| Formula | Space group | System | Theory | Result | experimental value |
|---|---|---|---|---|---|
| RuAsO4 | I41md, no. 109 | - | r2SCAN | unit-cell parameter a 6.345 Å; length of lattice vector c 6.013 Å | - |
| Al5Ni2PtCo2 | P4mm, no. 99 | - | PBEsol | unit-cell parameter a 2.831 Å; length of lattice vector c 15.04 Å; D_calc 7.787 g/cc; mean nearest-neighbour (NN) spacing 2.481 Å | - |
| L21 VRu2Ge | - | - | RPBE | unit-cell parameter a 6.061 Å | - |
| Al2Mn6ScGe4 | P-6m2, no. 187 | spins ferromagnetic | PBEsol | unit-cell parameter a 4.982 Å; length of lattice vector c 8.157 Å; D_calc 6.810 g/cc; mean nearest-neighbour (NN) spacing 2.526 Å | - |
| Sr2ZnSn2OS6 | P-421m | - | PBE0 | unit-cell parameter a 9.712 Å; length of lattice vector c 6.373 Å | a = 9.664, c = 6.33 Å (tetragonal) |
| alpha-SrSiO3 | - | -1.5% biaxial strain in the (010) plane | r2SCAN | unit-cell parameter a 12.17 Å; cell length b 7.264 Å; length of lattice vector c 10.75 Å; D_calc 3.692 g/cc; mean nearest-neighbour (NN) spacing 1.777 Å; shortest Si–X distance (X in the first shell) 1.590 Å | SrSiO3 (C2/c): a = 12.305, b = 7.129, c = 10.861 Å (single crystal, single-crystal diffraction, on the paper's own axes); unstrained SrSiO3 (monoclinic, C2/c): density = 3.65 g/cm³ |
| VPd7 | I4/mmm | +2% biaxial strain in the (110) plane | r2SCAN | unit-cell parameter a 3.920 Å; length of lattice vector c 15.65 Å; D_calc 10.99 g/cc; mean nearest-neighbour (NN) spacing 2.704 Å; shortest V–X distance (X in the first shell) 2.698 Å; longest V bond length in the first coordination shell 2.820 Å | - |
| SrBaSe2O6 | R-3, no. 148 | - | HSE06 | unit-cell parameter a 5.858 Å; length of lattice vector c 18.31 Å; D_calc 4.384 g/cc; mean nearest-neighbour (NN) spacing 1.888 Å | - |
| CrSmO3 | Pnma, no. 62 | - | revPBE | unit-cell parameter a 5.618 Å; cell length b 7.730 Å; length of lattice vector c 5.397 Å | a = 5.488, b = 7.626, c = 5.354 Å (powder, X-ray diffraction, on the paper's own axes) |
| A15 Mo3Al | Pm-3n | Li substituting for Mo, 1 in 24 | r2SCAN | unit-cell parameter a 4.943 Å; average nearest-neighbor distance at the 14-coordinate dopant site 2.876 Å; relative variation of the volume per atom -0.151 % | - |
| ZnGa4As4S | R3m | - | HSE06 | unit-cell parameter a 3.986 Å; length of lattice vector c 48.72 Å; D_calc 5.024 g/cc; mean nearest-neighbour (NN) spacing 2.413 Å | - |
| BiYLa | P4/nmm, no. 129 | - | r2SCAN | unit-cell parameter a 4.677 Å; length of lattice vector c 8.990 Å; D_calc 7.376 g/cc; mean nearest-neighbour (NN) spacing 3.351 Å; average distance d_avg from Bi to the 9 nearest atoms 3.379 Å | - |